First-principles data

According to DFT-r2SCAN, rubidium potassium ruthenium fluoride (Rb2KRuF6) [C2/m] has a net moment of 0.10 μB per atom.
At the DFT-r2SCAN level, Al2Cu intermetallic [I41/amd] shows a volume of 14.8 Å³ per atom. Experimentally, Al2Cu (I4/mcm) has a volume of 14.96 Å³/atom (diffraction).